[GFN1-xTB (tight binding)] Si7C [Cm]: volume = 19.0 Å³/atom
[DFT (r2SCAN)] NpO2(IO3) [Pna2_1]: volume = 16.7 Å³/atom; vs expt.: volume 16.25 Å³/atom (193 K, diffraction)
[DFT (r2SCAN)] B2 PdAl: volume = 14.3 Å³/atom
[hybrid DFT (HSE06)] Cu2InO4 [I4_1/a]: volume = 10.3 Å³/atom
[DFT (r2SCAN)] LaNiMn2N3 [Cmcm]: volume = 12.0 Å³/atom
[rVV10] 1T-SnSe2 (remark: doubtful: it relaxed to a cell whose proportions differ from the given one's by over 8%): volume = 27.0 Å³/atom; vs expt.: volume 25.73 Å³/atom (diffraction)
[DFT (r2SCAN)] Sc3Cu4Ge2Si2 [Immm]: volume = 15.4 Å³/atom
[DFT (r2SCAN)] Ta2PtSn3 [P-4m2]: volume = 20.7 Å³/atom